Simulation summary

| crystal | symmetry | system | method | remark | result | experiment |
|---|---|---|---|---|---|---|
| Y-Zn-Al compound Y4Zn2Al | R-3m | - | r²SCAN+SOC | - | near-Fermi-level density of states (DOS, window half-width ≈ 0.2 eV) 0.976 states/eV per atom | - |
| Nb3Mo3Al2 | R32 | on the lattice of W3Mo3Al2 | HSE06 | - | near-Fermi-level density of states (DOS, window half-width ≈ 0.2 eV) 0.676 states/eV per atom | - |
| Ca-La-Au-Cu compound CaLaAuCu | P3m1 | cell parameters taken from CaLaIrCu | PBEsol | - | near-Fermi-level density of states (DOS, window half-width ≈ 0.2 eV) 0.901 states/eV per atom; average Fermi velocity 2.672 10⁵ m/s; isotropically averaged Drude plasma energy 3.271 eV; Drude plasma frequency for light polarized in the basal plane 3.381 eV; c-axis unscreened plasma energy 3.038 eV; orientation-averaged ρλ product 15.62 10⁻¹⁶ Ω m² | - |
| Pt2In3 | P-3m1 | - | HSE12s | - | near-Fermi-level density of states (DOS, window half-width ≈ 0.2 eV) 0.199 states/eV per atom | - |
| Au-Zn compound Au2Zn3 | Fdd2 | (100)-oriented surface, 6.9 Å thick film | r2SCAN | - | near-Fermi-level density of states (DOS, window half-width ≈ 0.2 eV) 0.227 states/eV per atom | - |
| Ba-Ir-Sn compound BaIrSn | P4/nmm | cell parameters taken from BaIrGe | r2SCAN | - | near-Fermi-level density of states (DOS, window half-width ≈ 0.2 eV) 0.715 states/eV per atom | - |
| Hf-Zn compound HfZn7 | Fm-3m | - | LDA | - | near-Fermi-level density of states (DOS, window half-width ≈ 0.2 eV) 0.619 states/eV per atom | - |
| Nb-Ru compound Nb2Ru3 | I4/mmm | cell parameters taken from V2Ru3 | TPSS | - | near-Fermi-level density of states (DOS, window half-width ≈ 0.2 eV) 0.960 states/eV per atom | - |
| calcium magnesium mercury arsenide Ca2MgHgAs4 | I-4m2 | cell parameters taken from Ba2MgHgAs4 | r2SCAN | - | near-Fermi-level density of states (DOS, window half-width ≈ 0.2 eV) 0.265 states/eV per atom | - |
| Fe-Rh compound FeRh7 | I4/mmm | - | PBEsol | - | near-Fermi-level density of states (DOS, window half-width ≈ 0.2 eV) 1.308 states/eV per atom; spin polarisation near the Fermi level 13.53 %; G_VRH 155.9 GPa; E_VRH 392.4 GPa; elastic stiffness constant C11 422.4 GPa; elastic stiffness constant C12 200.9 GPa | - |
| CdCrRh2 | P4/mmm | - | AM05 | - | near-Fermi-level density of states (DOS, window half-width ≈ 0.2 eV) 0.818 states/eV per atom; average Fermi velocity 4.139 10⁵ m/s | - |
| Ge5Si3C2 | Imm2 | - | PBEsol | - | near-Fermi-level density of states (DOS, window half-width ≈ 0.2 eV) 0.114 states/eV per atom; G_VRH 62.89 GPa; E_VRH 157.0 GPa; Hill-averaged Poisson ratio 0.248; Vickers hardness HV from an empirical formula 9.497 GPa; polycrystalline longitudinal sound velocity 6.372 km s⁻¹ | - |
| CaTlN | P4/nmm | - | r2SCAN | - | near-Fermi-level density of states (DOS, window half-width ≈ 0.2 eV) 0.137 states/eV per atom; G_VRH 38.93 GPa; E_VRH 97.21 GPa; elastic stiffness constant C11 118.6 GPa; elastic stiffness constant C12 31.33 GPa; elastic stiffness constant C13 42.03 GPa | - |
| Sc2TiN2 | Immm | - | r2SCAN | - | near-Fermi-level density of states (DOS, window half-width ≈ 0.2 eV) 0.583 states/eV per atom; isotropically averaged Drude plasma energy 3.984 eV; orientation-averaged ρλ product 12.42 10⁻¹⁶ Ω m² | - |
| Y4Hf3 | I4/mmm | +3% biaxial strain in the (001) plane | r2SCAN | doubtful: the average over energy may be far from the value at the Fermi level itself, and can even change the other way | near-Fermi-level density of states (DOS, window half-width ≈ 0.2 eV) 1.580 states/eV per atom | - |
| Ni3CuAl2 | P3m1 | - | r2SCAN | - | near-Fermi-level density of states (DOS, window half-width ≈ 0.2 eV) 0.675 states/eV per atom | - |
| Ge2La2Se | R-3m | applied [0001]–[11-20] shear of +2.25% | PBEsol | - | near-Fermi-level density of states (DOS, window half-width ≈ 0.2 eV) 0.367 states/eV per atom; energy difference ΔE with respect to the unstrained lattice 2.015 meV/atom; τ_shear 1.146 GPa | - |
| molybdenum arsenide MoAs2 | C2/m | - | LDA | - | near-Fermi-level density of states (DOS, window half-width ≈ 0.2 eV) 0.343 states/eV per atom | - |
| Ca-Mg-Ag compound Ca3Mg2Ag | P4/mmm | (110)-oriented surface, 10.5 Å thick film | PBEsol | - | near-Fermi-level density of states (DOS, window half-width ≈ 0.2 eV) 0.915 states/eV per atom | - |
| Ti-Ru-Ni-Al compound TiRu4NiAl2 | R-3m | - | r²SCAN+rVV10 | - | near-Fermi-level density of states (DOS, window half-width ≈ 0.2 eV) 0.592 states/eV per atom | - |
| Hf2NbS3Te3 | P3m1 | biaxially strained by -3% in the (0001) plane, cell otherwise fixed | EV93 | - | near-Fermi-level density of states (DOS, window half-width ≈ 0.2 eV) 0.501 states/eV per atom | - |
| tin carbide Sn7C | Pmm2 | uniaxial strain ∥ [001]: +0.75% | MVS | - | near-Fermi-level density of states (DOS, window half-width ≈ 0.2 eV) 0.084 states/eV per atom | - |
| Pt-Ni compound Pt2Ni | I4/mmm | (001)-oriented surface, 22.0 Å thick film | PBEsol | - | near-Fermi-level density of states (DOS, window half-width ≈ 0.2 eV) 1.474 states/eV per atom; spin polarisation near the Fermi level -36.99 %; largest atomic spin magnetic moment 0.841 Bohr magnetons; mL (most magnetic element) 0.024 Bohr magnetons | - |
| molybdenum copper telluride MoCu3Te4 | P-43m | - | PBEsol+SOC | - | near-Fermi-level density of states (DOS, window half-width ≈ 0.2 eV) 0.837 states/eV per atom | - |
| S2SbSnY4 | P2/m | -0.8% (010) biaxial strain | optPBE-vdW | - | near-Fermi-level density of states (DOS, window half-width ≈ 0.2 eV) 0.324 states/eV per atom | - |
| MnGe | P213 | - | LDA | - | near-Fermi-level density of states (DOS, window half-width ≈ 0.2 eV) 0.481 states/eV per atom; spin polarisation near the Fermi level -26.13 %; largest atomic spin magnetic moment 2.423 Bohr magnetons | ordered moment 1.83 μB (B20 cubic, for Mn, 10 K, neutron powder diffraction) |
| indium gallium telluride InGaTe | P3m1 | (11-20)-oriented surface, 10.4 Å thick film | WC+SOC | - | near-Fermi-level density of states (DOS, window half-width ≈ 0.2 eV) 0.308 states/eV per atom | - |
| PrPdSn | P-62m | - | HSE06 | - | near-Fermi-level density of states (DOS, window half-width ≈ 0.2 eV) 0.211 states/eV per atom; spin polarisation near the Fermi level 14.70 %; largest atomic spin magnetic moment 2.024 Bohr magnetons | - |
| vanadium platinum silicide VPt4Si5 | P3m1 | - | mBEEF | - | near-Fermi-level density of states (DOS, window half-width ≈ 0.2 eV) 0.342 states/eV per atom | - |
| titanium nickel silicide TiNiSi2 | Pmn21 | - | HSE06 | - | near-Fermi-level density of states (DOS, window half-width ≈ 0.2 eV) 0.245 states/eV per atom | - |
| InBiS2 | - | (100) film, about 12 Å thick (on the ordered crystal's own axes), with Se for the outermost S | HISS+SOC | - | near-Fermi-level density of states (DOS, window half-width ≈ 0.2 eV) 0.165 states/eV per atom | - |
| zirconium gallium phosphide Zr6Ga2P | P-62m | - | HSE06 | - | near-Fermi-level density of states (DOS, window half-width ≈ 0.2 eV) 0.574 states/eV per atom | - |